Calculated properties

| Crystal | Symmetry | System | expt. | Theory | Remark | Result |
|---|---|---|---|---|---|---|
| GeSb2Se4 | R-3m | electrons in the conduction band | - | HSE06 + spin-orbit coupling | - | maximum PF/τ at 300 K 11 ×10¹⁰ W/(m K² s); maximum PF/τ at 600 K 36 ×10¹⁰ W/(m K² s) |
| NaPm(SeO4)2 | I-4m2 | - | - | DFT (r2SCAN) | - | Se–O nearest-neighbor distance 1.64 angstrom; Pm–O nearest-neighbor distance 2.39 angstrom; Na–O nearest-neighbor distance 2.40 angstrom |
| InZn4As3 | R-3m | electrons in the conduction band | - | r2SCAN + spin-orbit coupling | The undoped crystal's own electrons and holes change the coefficient by 10 μV/K or more up to 10²¹ per cm³ at 300 K, up to 10²¹ at 600 K and up to 10²¹ at 900 K, and the second set's often at heavier doping and lower temperature too. Those values hang on the overlap, and on giving electrons and holes the same relaxation time. r2SCAN can close a real gap. HSE06 gives these bands no gap | thermopower at 300 K for a doping level of 1e+18 cm⁻³ -6 μV/K; thermopower at 300 K for a doping level of 1e+19 cm⁻³ -6 μV/K; thermopower at 300 K for a doping level of 1e+20 cm⁻³ -6 μV/K; thermopower at 300 K for a doping level of 1e+21 cm⁻³ -10 μV/K |
| KRbTe2 | P-62m | - | - | r2SCAN+rVV10 | - | calculated SOC-corrected minimum direct gap 1.03 eV |
| NiAs-type titanium monoarsenide | P63/mmc | under +1.5% shear between [11-20] and [1-100] | - | MACE-MPA-0 (machine-learned potential) | - | strain energy per atom 0.933 meV atom⁻¹; shear stress 1.094 GPa |
| Ga3Y7N2 | P2/m | cadmium-for-gallium substitution (16-fold site), on 1 of 6 sublattice sites | - | r2SCAN+D3(BJ)-ATM+SOC | doubtful: it includes the strain energy of another functional's geometry | substitution energy 0.5 eV |
| Pt2RbS3 | R-3m | oxygen-for-sulfur substitution, in the growth limit that most favours this defect | - | r2SCAN with HSE06 band edges | - | defect formation energy E^f for a mid-gap Fermi level 1.60 eV |
| 1T-stannic selenide | - | - | cohesive energy 3.03 eV per atom (heats of formation), density 6.01 g/cm³ (trigonal), formation enthalpy -124.7 kJ/mol (298 K) | r2SCAN+rVV10 | - | energy above the hull (EAH) 0.0 meV atom⁻¹; energy of cohesion 3.40 eV per atom; density 5.82 g/cm³; heat of formation with spin-orbit effects included -0.439 eV per atom |
| In2NiSr2 | C2/m | - | - | DFT (r2SCAN) | - | Ni 3d orbital occupancy per atom 9.0; barycentre of the filled part of the Ni 3d band referenced to the Fermi energy -1.38 eV; In 5s orbital occupancy per atom 1.5; barycentre of the filled part of the In 5s band referenced to the Fermi energy -5.35 eV; In 5p orbital occupancy per atom 2.7; barycentre of the filled part of the In 5p band referenced to the Fermi energy -1.69 eV |
| ScCu2O4 | C2/c | (110) surface, top layer half a plane of Cu, then ScO | - | DFT (r2SCAN) | - | E_vac − E_F 5.8 eV |
| Fe2As | P4/nmm | - | - | DFT (PBE) | - | enthalpy of formation -0.1 eV per atom |
| InSbP4O14 | Pna21 | - | - | DFT (r2SCAN) | - | stiffness matrix element C11 131 GPa; stiffness matrix element C12 21.1 GPa; stiffness matrix element C13 22.1 GPa; stiffness matrix element C22 167 GPa; stiffness matrix element C23 22.1 GPa; stiffness matrix element C33 146 GPa |
| Mn2TlCs3Cl8 | P-3m1 | - | - | r2SCAN+U+rVV10 | - | average volume of cesium atoms by Bader partitioning 41.4 Å3; average volume of thallium atoms by Bader partitioning 28.9 Å3; average volume of manganese atoms by Bader partitioning 14.2 Å3; average volume of chlorine atoms by Bader partitioning 36.9 Å3 |
| Ruddlesden–Popper Zr2Ba3O7 | - | fluorine-for-oxygen substitution, crystallographic site 4e, x/a = 0, y/b = 0, z/c = 0.31 | - | r2SCAN with HSE06 band edges | further charges may be stable | charge-state transition level (+/0) referenced to the VBM 4.68 eV; charge-state transition level (+/0) under the CBM 0.00 eV |
| WIn6O12 | R-3 | In 3d level, reference: indium, in space group 139 | - | DFT (r2SCAN) | - | binding energy with respect to the top of the valence band 442.39 eV; BE shift -1.51 eV; core-level shift in the initial-state approximation -3.14 eV; final-state part of the XPS binding energy shift 1.63 eV |
| IrZr2CaO8 | Cmmm | - | - | DFT (r2SCAN) | - | stiffness matrix element C44 57.0 GPa; stiffness matrix element C55 86.8 GPa; stiffness matrix element C66 27.0 GPa |
| PuCsO4 | P21/c | - | - | DFT (r2SCAN) | - | electron effective mass 3.50 mₑ |
| FeMn3O8 | P63mc | - | - | r2SCAN+U | without LO-TO splitting | highest optical phonon frequency at Γ 712 cm-1 |
| strontium oxyorthosilicate | P4/ncc | - | - | hybrid DFT (HSE06) | doubtful: it includes the strain energy of another functional's geometry | enthalpy of formation -3.0 eV per atom |
| Au2Tl2P2Se6 | C2/m | (100) surface, top layer Tl, then Se and 2 Se, from the bulk band edges | - | hybrid DFT (HSE06) | - | surface EA 3.6 eV |
| Pr3CBr5 | P-1 | - | - | r2SCAN+rVV10 | - | electron effective mass 2.10 mₑ |
| TiZr3Sb2 | Immm | Sb-121 Mossbauer data | - | DFT (r2SCAN) | - | chemical isomer shift of antimony with respect to InSb 2.42 mm/s; quadrupole coupling eQV_zz at the Sb site -0.36 mm/s; principal component of the electric field gradient at the antimony site 0.81 ×10²¹ V/m²; EFG asymmetry (Sb) 0.27 |
| BiCa2Ba2PO | I4mm | hole-type charge carriers | - | HSE06 + spin-orbit coupling | - | maximum PF/τ at 300 K 4.8 ×10¹⁰ W/(m K² s); maximum PF/τ at 600 K 10 ×10¹⁰ W/(m K² s); maximum PF/τ at 900 K 14 ×10¹⁰ W/(m K² s) |
| C3H5N9 | P-1 | - | volume 9.92 Å³/atom (150 K, diffraction) | HSE06+D3 | - | cell volume per atom 10 Å3/atom |